Br4 K2 Rb1 Tl1 (P2/m) was studied in HSE06, where its volume per atom equals 38.7 Å^3/atom.
hafnium diantimonide (I4/mcm) was studied in MS-B86bl, where its volume per atom equals 23.4 Å^3/atom. As measured, HfSb2 (Pnnm) has a volume of 24.00 Å³/atom (diffraction).
Within r2SCAN, B3 F21 Mg2 Si2 (P3) is found to have a volume per atom of 12.0 Å^3/atom.
Within r²SCAN+rVV10, Ag2 Li1 Se4 V1 (I-42m) is found to have a volume per atom of 24.5 Å^3/atom.
Al1 H1 Te1 (Pnma) was studied in r²SCAN+rVV10, where its volume per atom equals 21.2 Å^3/atom.
Within HSE06, In3AlP2As2 (P3m1) is found to have a volume per atom of 25.6 Å^3/atom.
Within r2SCAN, Ag14 Mg1 Sn1 (P4/mmm) is found to have a volume per atom of 17.7 Å^3/atom.
Within HSE06, Mg2Sc2Cu (I4/mmm) is found to have a volume per atom of 20.9 Å^3/atom.